Computed values

[r2SCAN+U] scheelite-type MoBaO₄ (I4₁/a): wavenumber of the strongest IR band = 813 cm^-1, IR intensity of the strongest mode = 2230 km/mol per formula unit, total IR intensity per unit volume = 39.35 km/mol per Å³, ratio of strongest-line to total infrared intensity (I_max/I_tot) = 56 %, highest zone-centre vibrational wavenumber excluding the longitudinal-optical (LO) shift = 908 cm^-1 [measured: highest zone-centre phonon 892 cm⁻¹ (spontaneous Raman)]